DFT results

With vdW-DF3-opt2, we obtain for rhombohedral LaAlO3 an incompressibility of 192 GPa. In experiments on it, the bulk modulus is 195.8 GPa (average of Carpenter et al.'s measured elastic constants).
With r²SCAN+SOC, we obtain for SrGeF6 (#225) (-1.2% biaxial strain in the (111) plane) a mean atomic volume of 18.5 Å³ per atom.
Calculations on CrTiO4 (P2/c) with r²SCAN+U yield a Pugh's ratio B/G of 2.25, a longitudinal sound velocity of 9.11 km/s, a transverse sound velocity of 4.82 km/s, a mean sound velocity v_m of 5.38 km/s, a Debye temperature θ_D of 748 K and an amorphous limit of the lattice thermal conductivity of 2.3 W m⁻¹ K⁻¹.
Calculations on Hf2Si2SeS (#99) with PET-OMAD-S (machine-learned potential) yield a min. optical phonon freq. at Γ (imag. as negative) of 93.73 cm⁻¹.
Calculations on Nb4AuB2S (#187) with r²SCAN yield a PDOS(E_F) of niobium 4d orbitals per eV per atom of Nb of 0.71, a PDOS(E_F) of gold 5d orbitals per eV per atom of Au of 0.14, a PDOS(E_F) of boron 2p orbitals per eV per atom of B of 0.093 and a PDOS(E_F) of sulfur 3p orbitals per eV per atom of S of 0.070.
Calculations on Mg4Pt15Al (#123) with r²SCAN yield a PDOS(E_F) of platinum 5d orbitals per eV per atom of Pt of 0.88 and a PDOS(E_F) of aluminum 3p orbitals per eV per atom of Al of 0.13.
With r²SCAN + SOC, we obtain for n-type carriers in In2Te5 (#12) (remark: The undoped crystal's own electrons and holes change the coefficient by 10 μV/K or more up to 10¹⁸ per cm³ at 900 K, and the second set's often at heavier doping and lower temperature too. Those values hang on the gap, and on giving electrons and holes the same relaxation time. r2SCAN usually makes a gap too narrow) a (PF/τ)_max (300 K) of 5.2 ×10¹⁰ W/(m K² s), a (PF/τ)_max (600 K) of 17 ×10¹⁰ W/(m K² s) and a (PF/τ)_max (900 K) of 31 ×10¹⁰ W/(m K² s).
With HSE06 + SOC, we obtain for Sr4SnTe5 (#139) an intrinsic S_aa(600 K) of 14 μV K⁻¹ and an intrinsic S_aa(900 K) of -20 μV K⁻¹.
With DFT-LDA, we obtain for the neutral Se vacancy (next to 3 Ba, 2 Pb and 1 Sr) in Ba2SrPbSe4 (#10) (32-atom cell, from the pure elements) (remark: doubtful: it includes the strain energy of another functional's geometry) a defect formation energy of 4.08 eV.
With AM05, we obtain for Cu2GeSSe2 (#36) (remark: doubtful: the gap is so narrow that the bands may be crossed or inverted) a calculated min. direct gap of 0.183 eV.
Calculations on Pd4Pt5Zn4 (#87) with r²SCAN yield a shear modulus of 57.7 GPa, a Young's modulus of elasticity of 158 GPa, a Poisson's ratio σ of 0.37, a mass density of 14.6 g/cc, a bulk modulus of elasticity of 198 GPa and a universal anisotropy of 1.1.
With r²SCAN with HSE06 band edges, we obtain for a Cu-on-La antisite in La3CuGeS7 (#173) a (-2/-1) CTL above the VBM of 1.08 eV and a (-2/-1) CTL below the CBM of 1.63 eV.
With r²SCAN, we obtain for NaSr2IrO6 (#14) an average Bader volume of Na of 7.2 Å³, an average Bader volume of Sr of 16.5 Å³, an average Bader volume of Ir of 9.9 Å³ and an average Bader volume of O of 14.0 Å³.
Calculations on F on O's site in BaZn3V2O8(OH)2 (R-3m) (site 18h at 0.16 0.84 0.56, in the growth that favours it most) with r²SCAN with HSE06 band edges (remark: further charges may be stable; By its imaginary polar vibration the perfect crystal would distort at 0 K, and these numbers are for the undistorted form) yield a defect formation energy E^f for a mid-gap Fermi level of 0.35 eV.
With HSE, we obtain for a C dopant on an O site in glassy Hf0.1667Si0.1667O0.6667 (mean over sites) (remark: this method failed its lab check; a learned potential made the glass) a defect U_eff, charge state +1 of 0.36 eV, a defect U_eff, charge state 0 of 0.38 eV and a defect U_eff, charge state -1 of 0.09 eV.
Calculations on La6MnSn2S14 (P3) with r²SCAN yield an rms atomic displacement of lanthanum per Cartesian direction at 0 K of 0.038 angstrom, an rms atomic displacement of manganese per Cartesian direction at 0 K of 0.052 angstrom, an rms atomic displacement of tin per Cartesian direction at 0 K of 0.038 angstrom and an rms atomic displacement of sulfur per Cartesian direction at 0 K of 0.054 angstrom.
Calculations on zircon-type ScPO4 with r²SCAN yield a shear modulus of 88.3 GPa, a Young's modulus of elasticity of 226 GPa, a Poisson's ratio σ of 0.28, a mass density of 3.69 g/cc, a bulk modulus of elasticity of 165 GPa and a universal anisotropy of 1.2. As measured, it has a density of 3.7 g/cm³ (tetragonal).
Calculations on Fe2NiGa (#123) with r²SCAN yield a ΔH_f of -0.17 eV atom⁻¹.
Calculations on a (100)-oriented surface of ordered In0.2Ga0.8Sb (#44) (8.8 Å film) with r²SCAN yield a calculated energy gap of 0.81 eV.
Calculations on MgTi11O20 (#8) with r²SCAN+U yield a Pugh's ratio B/G of 2.63, a longitudinal sound velocity of 8.28 km/s, a transverse sound velocity of 4.16 km/s, a mean sound velocity v_m of 4.67 km/s, a Debye temperature θ_D of 611 K and an amorphous limit of the lattice thermal conductivity of 1.8 W m⁻¹ K⁻¹.
Calculations on CaLa2Te4 (I-42d) (at 300 K) with r²SCAN+rVV10 yield a lattice thermal conductivity (κ_l) along [100] of 0.97 W m⁻¹ K⁻¹, a κ_lat (b axis) of 0.97 W m⁻¹ K⁻¹ and a lattice part of the thermal conductivity along c of 1.0 W m⁻¹ K⁻¹.
With r²SCAN+rVV10 with HSE06 band edges, we obtain for the Ag2SiO3(001)/Mg2Sn(110) heterojunction a valence band discontinuity ΔE_v (positive if higher in Ag2SiO3) of -2.00 eV and a conduction band discontinuity ΔE_c (positive if higher in Ag2SiO3) of -0.02 eV.
With r²SCAN+U, we obtain for CaFe2Si4O12 (#5) a convex hull distance ΔE_hull of 21 meV atom⁻¹ and a mass density of 3.51 g/cc.
Calculations on an Al dopant on a Mg site in trigonal Mg3Bi2 (site 2d at 1/3 2/3 0.37, in the growth that favours it most) with r²SCAN+rVV10 with HSE06 band edges yield a defect formation energy E^f for a mid-gap Fermi level of 0.33 eV.
Calculations on LiTlPaTe3 (P21/m) with r²SCAN+rVV10 yield a mean atomic volume of 33.8 Å³ per atom.
With r²SCAN, we obtain for Ba3Mg9Zn2 (#71) a maximum ρλ over the transport axes of 26.3 ×10⁻¹⁶ Ω m².
With r²SCAN, we obtain for Nb5Ga13 (#65) a shear modulus of 98 GPa and a Young's modulus of elasticity of 237 GPa.
Calculations on Y2VPt3Si4 (#115) with r²SCAN yield a nearest-neighbour bond length d(Pt–Si) of 2.42 angstrom, a nearest-neighbour bond length d(V–Si) of 2.49 angstrom and a nearest-neighbour bond length d(Y–Si) of 3.14 angstrom.
Calculations on K2Fe2AlGaH12 (#5) with MN12-L yield a calculated min. direct gap of 1.569 eV.
With r²SCAN+rVV10, we obtain for Cu2CdSiS4(010) covered by Ba3P4(010) a work per unit area to separate the interface into two free surfaces of 0.668 J/m², a shortest distance across the interface of 2.22 angstrom and an interface dipole Δ of -1.04 eV.
With r²SCAN, we obtain for BaLaON (#29) (at 600 K) a lattice thermal conductivity (κ_l) along [100] of 2.4 W m⁻¹ K⁻¹, a κ_lat (b axis) of 1.8 W m⁻¹ K⁻¹ and a lattice part of the thermal conductivity along c of 4.2 W m⁻¹ K⁻¹.
Calculations on SrAg10Ga2 (Fmmm) with r²SCAN yield a ΔH_f of -0.10 eV atom⁻¹.